Simulation summary

hexagonal BaCuSn (P-6m2), lattice parameters set to BaAuSn values; AM05; computed energy band gap: 0.00 eV
NiCo2AsO6 (R3); hybrid DFT (HSE06); computed energy band gap: 4.00 eV
tetragonal MgSc2SiN4 (I-42m), lattice parameters set to MgGa2SiN4 values; hybrid DFT (HSE06); computed energy band gap: 3.46 eV
orthorhombic HfTaV2C4 (Cmmm); r²SCAN+SOC; computed energy band gap: 0.00 eV
trigonal PdAuNiSn2 (P3m1); sX-LDA; computed energy band gap: 0.00 eV
monoclinic Ga2AlAsS3 (Cm); hybrid DFT (HSE06); computed energy band gap: 1.76 eV
monoclinic Ga5AlP2Sb4 (C2), -0.8% equibiaxial strain in (001); DFT-PBEsol; computed energy band gap: 0.54 eV
Mg5ZnS2Se2Te2 (P1); r²SCAN+D4; computed energy band gap: 2.32 eV
monoclinic GaAlTe3 (Cc); TASK; computed energy band gap: 1.68 eV
orthorhombic NaTl3Nb4O9(PO4)2 (Ama2); DFT (r2SCAN); computed energy band gap: 2.99 eV
trigonal Cu3O (P-31m), P = 12 GPa; hybrid DFT (HSE06) (remark: doubtful); computed energy band gap: 0.27 eV
orthorhombic KNdZnTe3 (Cmcm); hybrid DFT (HSE06) (remark: 4f levels left out); computed energy band gap: 2.03 eV
rhombohedral ordered Mg0.25Hg0.75Se0.25Te0.75 (R3m), (0001) in-plane biaxial strain of +1.6%, no out-of-plane cell relaxation; hybrid DFT (HSE06); computed energy band gap: 0.19 eV
LaLuO3 (Pnma); HSEsol; computed energy band gap: 6.38 eV [measured: optical gap 5.6 eV (at an unstated temperature, on a single crystal)]
Mo2NbSnS8 (Amm2), -0.8% uniaxial strain along [001]; GFN1-xTB (tight binding); computed energy band gap: 0.00 eV
monoclinic Cu2GeSe3 (Cc); PBEsol+D3 (remark: doubtful: the gap is so narrow that the bands may be crossed or inverted); computed energy band gap: 0.06 eV [measured: band gap 0.81 eV (300 K, optical absorption edge)]
rhombohedral Pd2Se3 (R-3c), (0001) face, 10.9 Å thick; DFT (r2SCAN); computed energy band gap: 0.00 eV
orthorhombic HfNAt (Pmmn); rev-vdW-DF2; computed energy band gap: 1.08 eV
tetragonal ordered ZrNbTa2Si0.5Ge1.5 (I4mm), -0.8% uniaxial deformation along [001]; DFT (r2SCAN); computed energy band gap: 0.00 eV
double perovskite Ca2ScTaO6; hybrid DFT (HSE06); computed energy band gap: 5.46 eV
Li7TaO6 (R3), -0.5% biaxial strain in the (10-10) plane; hybrid DFT (HSE06); computed energy band gap: 6.14 eV
monoclinic GeSe3 (Cc); r²SCAN+rVV10; computed energy band gap: 1.26 eV [measured: GeSe3 (amorphous): optical gap 2.04 eV (film, evaporated, as-deposited, Tauc plot)]
tetragonal La2Rh5ZnB2 (P4/mbm); DFT (r2SCAN); computed energy band gap: 0.00 eV
monoclinic CuTi2S4 (C2/m); DFT (r2SCAN); computed energy band gap: 0.00 eV [measured: CuTi2S4 (Fd-3m): band gap 0 eV (a metal, no gap)]
K2ZrGe2O7 (C2/c); hybrid DFT (HSE06); computed energy band gap: 5.94 eV
tetragonal Ta2MoGa2 (P4/mbm); DFT (r2SCAN); computed energy band gap: 0.00 eV
pyrochlore Sc2Si2O7; GW (G0W0 from r²SCAN); computed energy band gap: 6.78 eV
cubic Co5MnSe8 (F-43m); hybrid DFT (HSE06); computed energy band gap: 1.08 eV
tetragonal Sr2GaO3Br (P4/nmm); r²SCAN+rVV10; computed energy band gap: 3.01 eV
tetragonal Rh2MgIn (P4/mmm); hybrid DFT (HSE06); computed energy band gap: 0.00 eV
trigonal Cm2SiBr2 (P-3m1); r²SCAN+rVV10; computed energy band gap: 0.00 eV
rhombohedral ordered GeS0.4Se0.4Te0.2 (R3m); B3LYP+SOC; computed energy band gap: 0.94 eV